DFT results

r2SCAN run on Al3GaN4 (space group P3m1, no. 156), +1.2% axial strain in the [0001] direction finished: calculated energy band gap = 3.8 eV [lab value: Al0.75Ga0.25N (alloy, wurtzite, P63mc): band gap = 5.25 eV (film, 300 K, deep-UV photoluminescence)]
WC run on Ag2SrBaS2Se (space group Cm, no. 8) finished: calculated energy band gap = 0.9 eV
HSE06 run on Ga4HgSb4Te (space group Cm, no. 8) finished: calculated energy band gap = 0.6 eV
HSE06 run on MoGd2O6 (space group I-42m, no. 121) finished: calculated energy band gap = 4.9 eV [lab value: MoGd2O6 (C2/c): band gap = 3.28 eV (powder, absorption edge from reflection spectrum)]